{"compound": "V5Co", "space_group": "Cmmm", "method": "SevenNet-l3i5 (machine-learned potential)", "lowest optical phonon at the zone centre (negative if imaginary) [cm⁻¹]": 101.1}
{"compound": "La2SnSi2", "space_group": "P4/mbm", "method": "DFT-r2SCAN", "interband ε2 (3 eV)": 14, "interband ε2 (5 eV)": 8.3}
{"compound": "sulvanite Cu3NbTe4", "method": "r2SCAN+rVV10", "mean Bader charge (Cu) [e]": 0.13, "mean Bader charge (Nb) [e]": 1.28, "mean Bader charge (Te) [e]": -0.42}
{"compound": "Mg(VO)2(PO4)2", "space_group": "C2", "method": "r2SCAN+U", "site moments (V) [μB]": 0.70}
{"compound": "ZnO", "method": "DFT-r2SCAN", "mean Bader charge (Zn) [e]": 1.28, "mean Bader charge (O) [e]": -1.28}
{"compound": "tetragonal InGaP2(112) [zincblende (110)] on orthorhombic LaFeO3(100)", "method": "r2SCAN+rVV10 with HSE06 band edges", "valence offset (film less substrate) [eV]": 2.36, "conduction offset (film less substrate) [eV]": 0.482}
{"compound": "Ba5CaMg4", "space_group": "P4/mmm", "method": "DFT-r2SCAN", "resistivity times mean free path along worst axis [×10⁻¹⁶ Ω m²]": 49.0}
{"compound": "NiTeO4", "space_group": "Imma", "method": "r2SCAN+U", "largest spin moment within a sphere [μB]": 1.69, "best other order less best altermagnet [meV per magnetic atom]": -11}
{"compound": "melt-quenched amorphous Si-N-H-O (22 at.% N, 17 at.% H and 6 at.% O, balance Si, 2.617 g/cc)", "method": "DFT-r2SCAN", "remark": "a learned potential made the glass", "static dielectric constant": 14.856}
{"compound": "Pb3GeO5", "space_group": "P21", "system": "gap: G0W0, wavelength: 193, period: 100, width: 30, height: 150", "method": "r2SCAN+rVV10 with the gap of G₀W₀@r2SCAN, with independent particles", "film's refractive index n at 193 nm": 2.40, "film's extinction coefficient k at 193 nm": 1.37}
{"compound": "crystalline Ag on amorphous ZrO2 with 7 O/nm² between them", "method": "DFT-r2SCAN", "remark": "a learned potential made the glass; this method failed its lab check", "effective work function [eV]": 6.304}
{"compound": "Y2Rh2Cu", "space_group": "Immm", "method": "DFT-r2SCAN", "unscreened plasma energy of free electrons [eV]": 4.10, "least unscreened plasma energy over polarisations [eV]": 3.65, "lowest plasmon [eV]": 9.88, "sunlight absorbed by an opaque piece [%]": 45, "daylight through a 10 nm film [%]": 27, "width of hyperbolic range [eV]": 0.00}
{"compound": "Ca2Pd12P7", "space_group": "P-3", "method": "DFT-r2SCAN", "states at the Fermi level [per eV per atom]": 0.53}
{"compound": "HgCo(SeCN)4", "space_group": "I-4", "method": "DFT-r2SCAN", "volume [Å³/atom]": 22, "expt.": "volume = 21.00 Å³/atom (213 K, diffraction)"}
{"compound": "YBiSe3", "space_group": "P21/m", "system": "temperature: 300 K", "method": "r2SCAN+rVV10", "lattice thermal conductivity (a) [W/(m K)]": 1.2, "lattice thermal conductivity (b) [W/(m K)]": 2.6, "lattice thermal conductivity (c) [W/(m K)]": 1.2}
{"compound": "ScRhPtPd", "space_group": "Pmmm", "method": "DFT-HSE06", "remark": "without LO-TO splitting", "highest zone-center phonon [cm-1]": 234}
{"compound": "Sr2Ag2Au", "space_group": "C2/m", "method": "DFT-r2SCAN", "states at the Fermi level [per eV per atom]": 0.44}
{"compound": "Sc2HfAs2", "space_group": "P4/mbm", "method": "DFT-r2SCAN", "interband ε2 (0.5 eV)": 44, "interband ε2 (0.75 eV)": 27, "interband ε2 (1 eV)": 18, "interband ε2 (1.25 eV)": 17, "interband ε2 (1.5 eV)": 16, "interband ε2 (2 eV)": 16}
{"compound": "Ca4Hf3O10", "space_group": "I4/mmm", "system": "in the Sr4Hf3O10 lattice", "method": "mBJ", "hole mass (harmonic mean over directions) [m_e]": 1.843}
{"compound": "Rb3USn2S6", "space_group": "C2/m", "method": "r2SCAN+rVV10", "hole mass (along a) [m_e]": 0.63, "hole mass (along b) [m_e]": 0.68}
{"compound": "6H-SiC", "system": "under 5 GPa pressure", "method": "DFT-r2SCAN", "remark": "without LO-TO splitting", "highest zone-center phonon [cm-1]": 975, "expt.": "SiC (3-layer polytype, F-43m) at ambient pressure: highest zone-centre phonon = 795 cm⁻¹ (Raman)"}
{"compound": "Ag3Br5", "space_group": "P-1", "method": "r2SCAN+rVV10", "energy above hull [meV/atom]": 63, "cohesive energy [eV/atom]": 2.40, "density [g/cm³]": 5.62}
{"compound": "YPt2O4", "space_group": "I41/a", "method": "DFT-r2SCAN", "states at the Fermi level [per eV per atom]": 0.28}
{"compound": "CsLiBeCl4", "space_group": "P21/m", "method": "r2SCAN+rVV10", "nearest neighbours (Be–Cl) [Å]": 1.99, "nearest neighbours (Li–Cl) [Å]": 2.35, "nearest neighbours (Cs–Cl) [Å]": 3.39}
{"compound": "AcAu2In2", "space_group": "I4/mmm", "method": "DFT-r2SCAN", "states at the Fermi level per eV per atom of its element (Ac 6d)": 0.71, "states at the Fermi level per eV per atom of its element (Ac 5f)": 0.10, "states at the Fermi level per eV per atom of its element (Au 5d)": 0.084, "states at the Fermi level per eV per atom of its element (In 5s)": 0.045, "states at the Fermi level per eV per atom of its element (In 5p)": 0.45}
{"compound": "RbK2AcCl6", "space_group": "P21/c", "method": "r2SCAN+rVV10", "formation energy [eV/atom]": -2.5}
{"compound": "AgTlI2", "space_group": "I4/mcm", "system": "(100) surface, 12.3 Å thick layer", "method": "r2SCAN+SOC", "remark": "doubtful: it includes the strain energy of another functional's geometry", "surface energy [J/m2]": 0.1}
{"compound": "Ge2P2S6", "space_group": "Pc", "system": "O at the S position (O_{S}), at (0.2, 0.07, 0.34) on Wyckoff site 2a, growth optimized to form this defect", "method": "r2SCAN+rVV10 with HSE06 band edges", "formation energy with Fermi level in mid gap [eV]": 0.51}
{"compound": "Bi2GeO5", "space_group": "Cm", "method": "DFT-r2SCAN", "isochoric specific heat at 298 K [J/(g K)]": 0.276}
{"compound": "Ag2GeS3", "space_group": "Imm2", "method": "DFT-r2SCAN", "distance to the next valence band [eV]": 0.52}
{"compound": "K3La2YS6", "space_group": "C2/m", "method": "r2SCAN+rVV10", "distance to the next valence band [eV]": 0.00}
{"compound": "Sr3Cu2Sc2O5S2", "space_group": "I4/mmm", "method": "DFT-r2SCAN", "density [g/cm³]": 4.83, "energy above competing phases [meV/atom]": 46, "cohesive energy [eV/atom]": 5.61}